Simulation summary

Fe14ZnSi [P4/mmm] | DFT (r2SCAN) | site-resolved magnetic moment (Zn) -0.09 μB | site-resolved magnetic moment (Si) -0.12 μB
PtNiAgAl3 (11-20) [P3m1], t_film = 4.3 Å | hybrid DFT (HSE06) | electron work function 4.5 eV
AcZnPa2N5 [I4/mcm] | hybrid DFT (HSE06) | computed smallest direct band-gap energy Eg,dir 1.64 eV | computed Eg^SOC 1.42 eV | computed minimum direct band gap with spin-orbit coupling 1.65 eV
CaAl2S4 [I422], Ba_Ca defect, 1-in-4 replacement | PBE0 | computed maximum bandgap in the neighbourhood of the Fermi energy 5.319 eV | computed gap between the highest occupied and lowest unoccupied levels 5.319 eV [expt.: undoped CaAl2S4 (Fddd): band gap 4.63 eV (single crystal, 300 K, optical energy gap)]
two-layer pseudowollastonite (CaSiO3) [C2/c], O vacancy, site 8f at 0.23 0.4 0.39, in the growth that favours it most | r2SCAN with HSE06 band edges (remark: further charges may be stable) | formation energy at the VBM for charge state +1 -1.98 eV | formation energy at the VBM for charge state 0 1.07 eV
Fm-3m Ni(111) on I4/mmm In(101) | r2SCAN+rVV10 | work of separation per unit area 2.57 J m⁻² | minimum interfacial distance 2.48 Å | Φ(Ni) − Φ(In) 0.878 eV
ScRu3C [Pm-3m] | hybrid DFT (HSE06) | V/N 13 Å3/atom
NbRuPtGa [I-4m2], 99Ru Mössbauer spectrum | DFT (r2SCAN) | δ(Ru) relative to metallic Ru -0.38 mm/s | electric quadrupole interaction parameter eQV_zz for ruthenium -0.19 mm/s | electric field gradient Vzz at Ru -2.40 ×10²¹ V/m² | (Vxx − Vyy)/Vzz at the Ru site 0.00